DFT results

DFT (PBEsol) predicts that CuPSe2Y2 (space group No. 119) (remark: without LO-TO splitting) has a highest zone-center phonon of 310 cm-1. MACE-MPA-0 (machine-learned potential) gives Au2CdGeTe4 (space group Amm2) (remark: without LO-TO splitting) a highest zone-center phonon of 152 cm-1. rVV10 predicts that TiSn2S4Se2 (space group P-3m1) (remark: without LO-TO splitting) has a highest zone-center phonon of 320 cm-1. r2SCAN meta-GGA gives FeGeMnTa (space group No. 216) (remark: without LO-TO splitting) a highest zone-center phonon of 314 cm-1. CHGNet 0.3.0 (machine-learned potential) predicts that La6SSb3Se2 (space group No. 12) (uniaxial strain ε = -3% along [010]) (remark: without LO-TO splitting) has a highest zone-center phonon of 159 cm-1. r2SCAN+D3(BJ) predicts that β-indium monoselenide (space group No. 194) (+2% [1-100] uniaxial strain, lateral dimensions fixed) (remark: without LO-TO splitting) has a highest zone-center phonon of 224 cm-1. As measured, unstrained InSe (P63/mmc) has a highest zone-centre phonon of 226.7 cm⁻¹ (single crystal, Raman). r2SCAN meta-GGA gives CaClNSr (space group No. 160) (remark: without LO-TO splitting) a highest zone-center phonon of 418 cm-1. MACE-MPA-0 (machine-learned potential) predicts that Sb2TaTi5 (space group No. 115) (remark: without LO-TO splitting) has a highest zone-center phonon of 278 cm-1. DFT (PBEsol) predicts that KGeO6I (space group P312) (-1.2% uniaxial strain along [1-100]) (remark: without LO-TO splitting) has a highest zone-center phonon of 692 cm-1. LAK gives titanium trisulfide (TiS3) (space group No. 11) (remark: without LO-TO splitting) a highest zone-center phonon of 592 cm-1. In the lab, it shows a highest zone-centre phonon of 559 cm⁻¹ (298 K, Ag mode, Raman). DFT (PBEsol) predicts that Ag2HgS2Se2Sn (space group No. 42) (-1.2% (001) biaxial strain) (remark: without LO-TO splitting) has a highest zone-center phonon of 310 cm-1. DFT (PBEsol) gives CdPbS3SeSn2 (space group No. 6) (remark: without LO-TO splitting) a highest zone-center phonon of 236 cm-1. MACE-MPA-0 (machine-learned potential) predicts that TiCu2Pt2 (space group I4/mmm) (remark: without LO-TO splitting) has a highest zone-center phonon of 257 cm-1. r2SCAN meta-GGA gives In5GaP5As (space group Pmm2) (remark: without LO-TO splitting) a highest zone-center phonon of 343 cm-1. r2SCAN meta-GGA gives DyPtBi (space group F-43m) (remark: without LO-TO splitting) a highest zone-center phonon of 131 cm-1. rVV10 gives Hf2PtSe3STe2 (space group Cm) (+3% biaxial strain in the (001) plane, other dimensions held) (remark: without LO-TO splitting) a highest zone-center phonon of 327 cm-1. r2SCAN meta-GGA predicts that ErNaO2 (space group No. 166) (remark: without LO-TO splitting) has a highest zone-center phonon of 503 cm-1. MACE-MPA-0 (machine-learned potential) gives Na2Pd3O4 (space group Immm) (-2% uniaxial strain along [001]) (remark: without LO-TO splitting) a highest zone-center phonon of 520 cm-1. SevenNet-0 (machine-learned potential) predicts that Fe3Pd3Co2 (space group Pmmm) (remark: doubtful: it relaxed to a cell whose proportions differ from the given one's by over 8%; without LO-TO splitting) has a highest zone-center phonon of 255 cm-1. r2SCAN+D3(BJ) gives laitakarite (Bi4Se3) (space group R-3m) (-3% uniaxial strain along [1-100]) (remark: without LO-TO splitting) a highest zone-center phonon of 171 cm-1. DFT (PBEsol) gives tellurium (Te) (space group No. 152) (+1% [0001] uniaxial strain, lateral dimensions fixed) (remark: doubtful: it relaxed to a cell whose proportions differ from the given one's by over 8%; without LO-TO splitting) a highest zone-center phonon of 124 cm-1. Experimentally, unstrained Te (P3221) has a highest zone-centre phonon of 141 cm⁻¹ (Raman at room temperature). r2SCAN+rVV10 gives AsMgSbSr2 (space group No. 36) (remark: without LO-TO splitting) a highest zone-center phonon of 261 cm-1. SevenNet-0 (machine-learned potential) gives Al3VW2 (space group No. 123) (with the lattice vectors of Ta3W2V) (remark: without LO-TO splitting) a highest zone-center phonon of 235 cm-1. DFT (PBEsol) predicts that LiFeO3 (space group R-3) (remark: without LO-TO splitting) has a highest zone-center phonon of 660 cm-1.